Calculated properties

r2SCAN meta-GGA predicts that BiCuSe2 (R-3m) (remark: without LO-TO splitting) has a highest Γ-point phonon frequency of 165 cm-1.

a learned potential, quasi-harmonic to first order, on a structure that the potential relaxed and DFT didn't predicts that Zn2V2O7 (No. 14) has an average linear thermal expansion coefficient at room temperature (machine-learning potential) of 7.6 ×10⁻⁶ K⁻¹, an average coefficient of linear thermal expansion between 300 and 1000 K from a machine-learned interatomic potential of 8.9 ×10⁻⁶ K⁻¹, a mean Grüneisen constant at room temperature using a machine-learned force field of 0.92 and a MLIP-predicted isochoric thermal pressure coefficient at room temperature of 2.41 MPa/K.

r²SCAN+rVV10 gives AcPtSn (No. 194) a formation energy per atom of -1.05 eV per atom.

PBEsol, with HSE06's band energies predicts that RbInO2 (No. 194) (carriers: electrons) has an electron mobility along the highest-mobility axis (full matrix elements) of 180 cm²/Vs, an ab-plane electron mobility μ_e for tetragonal, trigonal or hexagonal symmetry of 180 cm²/Vs, an electron mobility along the c axis of 120 cm²/Vs, an electron weighted mobility μ_w (mobility × DOS mass^(3/2)) of 27 cm²/Vs, an electron transport relaxation time τ_e of 29 fs and an absolute value of the Seebeck coefficient S at n = 10¹⁸ cm⁻³ (n-type, same model) of 290 μV K⁻¹.

r2SCAN meta-GGA predicts that the (110) surface of B2 RuAl (Pm-3m) has an electron work function of 4.78 eV.

r2SCAN meta-GGA predicts that K2VBr2F4 (No. 139) has a formation energy per atom of -2.66 eV per atom.

PET-MAD-S 1.6 (machine-learned potential) predicts that MoTiGe2Si2 (F222) has a formation energy per atom of -0.34 eV per atom.

DFT (PBEsol) gives MnS (Cmc21) an arithmetic mean of the Voigt and Reuss shear moduli of 13.74 GPa, a VRH Young's modulus of 38.11 GPa, a largest on-site spin moment of 3.659 Bohr magnetons, a polycrystalline Poisson's ratio ν (Hill average) of 0.387, a polycrystalline longitudinal sound velocity of 4.462 km/s and a transverse elastic wave velocity in the polycrystal of 1.917 km/s. Experimentally, MnS (α, Fm-3m) has an ordered moment of 5 μB (for Mn, 4.2 K).

DFT-LDA predicts that CaMg2P2 (No. 164) has a lowest optical-branch frequency at the BZ center (negative for an imaginary mode) of 167.6 cm-1.

r2SCAN meta-GGA gives TaSbO4 (No. 15) a cell volume per atom of 13.7 Å3/atom. In experiments on TaSbO4 (Pnna), the volume is 13.37 Å³/atom (diffraction).

HSE06 hybrid DFT predicts that NaBO2 (No. 14) has a computed band gap of 5.96 eV.

r²SCAN+rVV10 gives KBCN (No. 46) a cell volume per atom of 17.9 Å3/atom.

r2SCAN meta-GGA predicts that Li2PtSn (No. 216) has a density ρ of 8.68 g/cm^3, a cohesion energy of 3.71 eV per atom and a DOS(E_F) of 0.32 per eV per atom.

DFT (PBE) predicts that Zr3Ta2ReSi3 (No. 129) has a density ρ of 9.38 g/cm^3, an energy relative to the most stable decomposition products of 85 meV per atom, a cohesion energy of 6.93 eV per atom and a DOS(E_F) of 0.56 per eV per atom.

r²SCAN, of the electrons alone, at long wavelengths predicts that NaYSe2 (No. 166) has a Δn of 0.282 and a refr. index of 2.326.

r2SCAN meta-GGA predicts that VFe2Ir3 (C2/m) has a net magnetization of 0.49 μ_B/atom.

DFT-LDA predicts that rhombohedral Bi (R-3m) has a cell volume per atom of 33.4 Å3/atom. In experiments on Bi (R-3m), the volume is 34.99 Å³/atom (4 K, diffraction).

DFT (PBEsol) gives RhCuTi2 (P4/mmm) a directionally averaged resistivity–mean free path product of 8.845 10⁻¹⁶ Ω m², a (ρλ)_ab of 7.859 10⁻¹⁶ Ω m², a ρ_0 × λ (∥ c) of 11.81 10⁻¹⁶ Ω m², a polycrystalline Poisson's ratio ν (Hill average) of 0.393, a polycrystalline longitudinal sound velocity of 5.469 km/s and a transverse elastic wave velocity in the polycrystal of 2.293 km/s.

r2SCAN meta-GGA predicts that YNiAl4Ge2 (No. 166) has a net magnetization of 0.00 μ_B/atom.

DFT (PBEsol) gives TaRhSb (No. 62) a density ρ of 13.08 g/cm^3 and a DOS(E_F) of 0.36 per eV per atom.

rev-vdW-DF2 predicts that CaPb3S4 (No. 221) has a cell volume per atom of 26.5 Å3/atom.

r2SCAN meta-GGA gives body-centered cubic Li (+0.8% isotropic strain within the (001) plane) an average DOS within approximately ±0.2 eV of the Fermi level of 0.436 states/eV per atom, a ⟨v_F⟩ of 9.292 10⁵ m/s, a Drude plasma energy ħω_p averaged over directions of 6.974 eV, an ω_p (basal plane) of 6.963 eV, a ħω_p,c of 6.998 eV and a directionally averaged resistivity–mean free path product of 9.625 10⁻¹⁶ Ω m². In the lab, unstrained Li (Im-3m) shows a plasma energy of 6.4 eV (by fitting optical data) and a plasma energy of 6.4 eV (Drude fit to optical data).

DFT (PBE) predicts that Al3P2As (No. 156) (+0.8% isotropic strain within the (0001) plane) has a static ε_r of 10.9.

MACE-MPA-0 (machine-learned potential) gives MoNi3 (Pmmn) a formation energy per atom of -0.10 eV per atom.

Stillinger-Weber (force field) predicts that Cd2HgSeTe2 (No. 156) has a lowest optical-branch frequency at the BZ center (negative for an imaginary mode) of 40.22 cm-1.

PBEsol on HSE06 bands with spin–orbit coupling predicts that ScIn2GaN4 (No. 166) has a μ_n (directional avg., T = 300 K) of 511.6 cm²/Vs, an electron mobility in the ab plane at room temperature of 501.4 cm²/Vs, an electron mobility μ_e in the c direction at room temperature of 532.0 cm²/Vs, a directionally averaged hole mobility at room temperature of 45.71 cm²/Vs, a hole drift mobility μ_p (⊥ c, T = 300 K) of 60.38 cm²/Vs and a hole mobility μ_h along [001] at room temperature of 16.35 cm²/Vs.

r2SCAN meta-GGA predicts that Th2V4O13 (No. 139) (remark: the magnetic order is undecided) has a net magnetization of 0.09 μ_B/atom.

r2SCAN meta-GGA gives GaAl(BO3)2 (No. 148) a density ρ of 4.32 g/cm^3, an energy relative to the most stable decomposition products of -1 meV per atom and a cohesion energy of 6.24 eV per atom.

PBEsol, at 300 K with vibrations predicts that CsCl-type SmZn has a PBEsol volume at room temperature including vibrational effects of 23.02 Å3/atom. Experiment gives SmZn (Pm-3m) a volume of 23.76 Å³/atom (diffraction).

PET-MAD-S 1.6+D3(BJ) (machine-learned potential) gives TiSiC2 (R3m) (-1% biaxial strain in the (0001) plane) (remark: without LO-TO splitting) a highest Γ-point phonon frequency of 809 cm-1.

DFT (PBE) predicts that Th3Sn2Te2 (I213) has a formation energy per atom of -0.86 eV per atom.

r2SCAN meta-GGA gives ordered Zr0.5Ti0.5Si2 (No. 59) (+3% isotropic strain within the (010) plane) a cell volume per atom of 16.2 Å3/atom.